DFT results

Calculations on Tl3ErBr6 (C2) with HSE06 hybrid DFT (remark: 4f levels left out) yield a theoretical least direct gap of 4.03 eV.
Calculations on RbNaFeBr4 (P21, monoclinic) with HSE06 hybrid DFT yield a theoretical least direct gap of 3.65 eV.
Measurements on SiO2 (P42/mnm) find an optical gap of 8.75 eV (single crystal, 290 K, optical absorption threshold). Calculations on SiO2 (Ibam) with HSE06 hybrid DFT yield a theoretical least direct gap of 7.82 eV.
Calculations on BaMnAm2S5 (I4/mcm) with HSE06 hybrid DFT yield a theoretical least direct gap of 0.98 eV.
With r2SCAN+U, we obtain for Ba2YFeO6 (Fm-3m) a theoretical least direct gap of 0.94 eV.
Calculations on YbMnF6 (P-1, triclinic) with r2SCAN+U yield a theoretical least direct gap of 0.68 eV and a theoretical band gap with spin-orbit coupling of 0.56 eV.
Calculations on CaZn3Se4 (I-42m) with HSE06 hybrid DFT yield a theoretical least direct gap of 2.53 eV, a theoretical band gap with spin-orbit coupling of 2.40 eV, a density of 4.42 g/cm³ and an energy above competing phases of 118 meV/atom.
Calculations on Na2PdO2 (Cmc21, orthorhombic) with HSE06 hybrid DFT yield a theoretical least direct gap of 3.84 eV and a theoretical band gap with spin-orbit coupling of 3.37 eV.
With HSE06 hybrid DFT, we obtain for Cu2SnTe2 (C2/c, monoclinic) a theoretical least direct gap of 0.49 eV, a theoretical band gap with spin-orbit coupling of 0.37 eV and a theoretical least direct gap with spin-orbit coupling of 0.47 eV.
Calculations on CdIr2O4 (Fd-3m, cubic) with HSE06 hybrid DFT yield a theoretical least direct gap of 1.90 eV.
Calculations on CdThTeO6 (P-31c, trigonal) with HSE06 hybrid DFT yield a theoretical least direct gap of 4.70 eV, a theoretical band gap with spin-orbit coupling of 4.56 eV and a theoretical least direct gap with spin-orbit coupling of 4.62 eV.
As measured, As2Se3 (phase not stated) has a smallest direct gap of 2.2 eV (single crystal, optical absorption and photoconduction). With HSE06 hybrid DFT, we obtain for alpha-As2Se3 a theoretical least direct gap of 2.25 eV.